Simulation summary

Task: estimate the r2SCAN+rVV10 result for N$_2$SrZr in R$\bar{3}$m, rhombohedral.
Answer: atomic volume 14 Å³/atom

Task: estimate the r2SCAN with independent particles and HSE06's gap, at 589 nm result for AgCsF$_6$Sn in P312, trigonal.
Answer: birefringence at 589 nm (if below the direct band gap) 0.009 and refractive index n at 589 nm (below the direct band gap) 1.43

Q: What does DFT (r2SCAN) give for AlAs$_2$K$_2$Na in Ibam, orthorhombic?
A: The D$_{calc}$ is 2.84 g cm⁻³, the ΔE vs. competing phases is -62 meV/atom and the cohesion energy is 2.75 eV per atom.
As measured, it has a density of 2.85 g/cm³ (orthorhombic, X-ray density).

Task: estimate the hybrid DFT (HSE06) result for Cs$_2$HfSSe$_2$ in Cmcm, orthorhombic.
Answer: computed band gap 2.5 eV

Task: estimate the DFT (r2SCAN) result for MnOsSiV in F$\bar{4}$3m, cubic.
Answer: atomic volume 12 Å³/atom

Task: estimate the hybrid DFT (HSE06) result for Br$_3$Cs$_7$I$_8$Sn$_2$ in P4/mmm, tetragonal.
Answer: computed minimum direct band gap 1.12 eV

Task: estimate the SevenNet-l3i5 (machine-learned potential) result for V in Im$\bar{3}$m, cubic.
Answer: atomic volume 13 Å³/atom
When it is measured, the volume is 13.89 Å³/atom (diffraction).

Q: What does DFT (PBEsol) give for AlIn$_2$N$_3$ in Imm2, orthorhombic (at the lattice parameters of Ga$_2$AlN$_3$)?
A: The computed E$_g$^dir is 1.252 eV.